When the In0.5Al0.125Ga0.375As/In0.875Ga0.125P heterojunction, pseudomorphic on In0.375Ga0.625As(001) is calculated with HSE06 + SOC, the conduction band offset ΔE_c (positive if lower in the first layer) is 0.171 eV, the valence band offset ΔE_v (positive if lower in the second layer) is 0.423 eV, the computed energy gap of the first layer is 0.858 eV and the computed energy gap of the second layer is 1.45 eV.
We ran HSE06 + SOC on Bi2O2Se (I4/mmm) and found that its thermopower S (undoped, T = 600 K) is -319 μV/K and its thermopower S (undoped, T = 900 K) is -223 μV/K.
When the GdAlO3(100)/Si2N2O(110) interface is calculated with r2SCAN+rVV10, the work of separation W_sep is 2.00 J m-2, the minimum atom–atom distance between film and substrate is 1.65 angstrom and the dipole potential step across the interface is -1.03 eV.
We ran r²SCAN on tetragonal Ni2B (I4/mcm, No. 140) (at 6 GPa) and found that its frequency of the lowest Γ-point optical mode (negative values denote imaginary frequencies) is 169.2 cm⁻¹.
We ran r²SCAN on Zr2Fe12P7 (P-6) and found that its log-log slope of magnetic moment versus volume is 3.32 and its bulk modulus is 181 GPa.
When orthorhombic BaCu5Au7 (Imm2, No. 44) is calculated with r²SCAN, the mean Ba Bader volume is 21.6 Å³, the mean Cu Bader volume is 12.2 Å³ and the mean Au Bader volume is 19.8 Å³.
When WPt (Pmma) is calculated with PET-OMat-S (machine-learned potential), the frequency of the lowest Γ-point optical mode (negative values denote imaginary frequencies) is 84.25 cm⁻¹.
We ran r²SCAN on orthorhombic Ag2Au8Al3 (Cmmm, No. 65) and found that its plasma energy ħω_p is 6.22 eV, its RMS Fermi velocity is 9.82 ×10⁵ m/s, its ρλ is 13.3 ×10⁻¹⁶ Ω m², its lowest Drude plasma frequency is 5.62 eV, its ω_p,max is 7.15 eV and its product of resistivity and electron mean free path along the most favourable axis is 10.4 ×10⁻¹⁶ Ω m².
When Sr2Fe3O3Se2 (Pbam) is calculated with r²SCAN, the maximum integrated spin magnetization within an atomic sphere is 3.19 μB and the energy of the lowest competing magnetic order relative to the lowest altermagnetic order is -32 meV per magnetic atom. Experimentally, it has an ordered moment of 3.38 μB (for Fe, 20 K, neutron powder diffraction).
We ran r2SCAN+rVV10 on Sr4SiAs4 (P42/nmc) and found that its electron band mass is 0.65 m0.
We ran r²SCAN on orthorhombic Y5In2Si (Pbam, No. 55) and found that its V/N is 27.5 Å³/atom.
We ran r2SCAN + SOC on rhombohedral Li2Tl2MgF6 (R-3m, No. 166) and found that its VB spin splitting is 0.00 meV, its VB spin-splitting coefficient α is 0.00 eV Å, its energy separation of the spin-split conduction bands is 0.00 meV and its CB spin-splitting coefficient α is 0.00 eV Å.
When orthorhombic MgBeGeO4 (Pnma, No. 62) is calculated with HSE06, the computed minimum direct energy gap is 6.18 eV, the computed band gap in the presence of spin-orbit coupling is 6.18 eV, the density ρ is 4.39 g/cm^3 and the decomposition energy (negative if stable) is 21 meV per atom.
When tetragonal BaAgSeF (P4/nmm, No. 129) is calculated with r²SCAN, the optical dielectric constant is 5.08, the lattice contribution to the static dielectric constant is 9.01, the n is 2.25, the Δn is 0.271, the sub-bandgap reflectance is 0.149 and the α_e is 12.4 Å³ per formula unit.
We ran HSE06 on Ag4CuIn (F-43m) (remark: doubtful: it includes the strain energy of another functional's geometry) and found that its formation energy from the elements is 0.20 eV per atom.
When monoclinic IrNiCu5 (Cm, No. 8) is calculated with PET-OMat-S (machine-learned potential), the bulk modulus B is 175 GPa.
We ran HISS on a (1 1 0)-oriented surface of tetragonal RbAgC2 (P4/mmm, No. 123) (12.6 Å film) and found that its computed smallest valence-to-conduction band gap at the same k-point is 3.983 eV.
When hexagonal CsLaO2 (P63/mmc, No. 194) is calculated with MACE-MPA-0 (machine-learned potential), the formation energy from the elements is -2.71 eV per atom.
We ran r2SCAN+rVV10 on the Pt2Si(112)/Bi2O2Se(103) interface and found that its minimum atom–atom distance between film and substrate is 1.74 angstrom.
We ran r²SCAN on MgC2O4 (P21/c) and found that its electron band mass is 2.70 m0.
We ran r2SCAN+U on cubic SrAmHfTiO6 (F-43m, No. 216) and found that its Ti 3d electron count per atom (filled states) is 1.9, its occupied Ti 3d band center relative to the Fermi level is -6.21 eV, its O 2p electron count per atom (filled states) is 5.0 and its occupied O 2p band center relative to the Fermi level is -5.28 eV.
We ran PBE0 on a Li interstitial defect next to a Be dopant on a Ga site (Li_{i}–Be_{Ga}) in β-Ga2O3 and found that its complex binding energy (positive if bound) for Be_{Ga} (q = 0) + Li_{i} (q = +1) → (Be_{Ga}-Li_{i}) (q = +1) is 0.48 eV and its complex binding energy (positive if bound) for Be_{Ga} (q = -1) + Li_{i} (q = +1) → (Be_{Ga}-Li_{i}) (q = 0) is 1.15 eV.
When orthorhombic TiTaNb2 (Pmmm, No. 47) is calculated with MS-PBEl, the computed bandgap is 0.00 eV.
We ran r²SCAN on tetragonal La2Sc2Ge2H (I4/mmm, No. 139) and found that its La 5d electron count per atom (filled states) is 2.1, its occupied La 5d band center relative to the Fermi level is -1.85 eV, its La 4f electron count per atom (filled states) is 0.1, its occupied La 4f band center relative to the Fermi level is -1.46 eV, its Sc 3d electron count per atom (filled states) is 1.8 and its occupied Sc 3d band center relative to the Fermi level is -1.86 eV.